Reported measurements

Measurements on CeAl10Ru2 (Cmcm, 52 atoms per cell, 293 K, diffraction) yield a volume of the conventional unit cell of 862 Å³.
By experiment, one obtains for LiYO2 (tetragonal, α-LiFeO2 type, I41/amd, Z = 4, X-ray diffraction) a volume of the conventional unit cell of 204 Å³.
By experiment, one obtains for SiO2 (P3221, 9 atoms per cell, diffraction) a volume of the conventional unit cell of 113 Å³.
By experiment, one obtains for Na5LuMo4O16 (I41/a, 104 atoms per cell, diffraction) a volume of the conventional unit cell of 1460 Å³.